crystal & symmetry & case & experiment & method & remark & result \\
\hline
Ba$_6$BiB$_3$S$_{12}$ & P2$_1$/c & - & - & revPBE & it relaxed far from the starting structure & lattice constant a 13.275 Å; lattice constant b 21.513 Å; lattice constant c 8.743 Å; cell angle β 102.55 degrees \\
Ga$_5$Al$_3$TeSe$_7$ & P3m1 & (0001)-plane biaxial strain: -0.75% & - & HSE06+D3 & - & lattice constant a 3.764 Å; lattice constant c 33.34 Å; density 4.505 g/cm³; mean distance to the nearest neighbour 2.462 Å; shortest distance from Te to its first shell of neighbours 2.588 Å; longest distance from Te to its first shell of neighbours 2.588 Å \\
Re$_3$B & Cmcm & - & a = 2.89, b = 9.313, c = 7.258 Å (diffraction, on the paper's own axes) & rev-vdW-DF2 & - & lattice constant a 2.896 Å; lattice constant b 9.379 Å; lattice constant c 7.311 Å \\
Ir$_4$CuAl$_3$ & Pmmm & under 1.5 GPa & - & DFT (PBEsol) & - & lattice constant a 2.972 Å; lattice constant b 4.199 Å; lattice constant c 8.413 Å; density 14.45 g/cm³; mean distance to the nearest neighbour 2.554 Å; mean distance from the Ir site to its first shell of neighbours 2.635 Å \\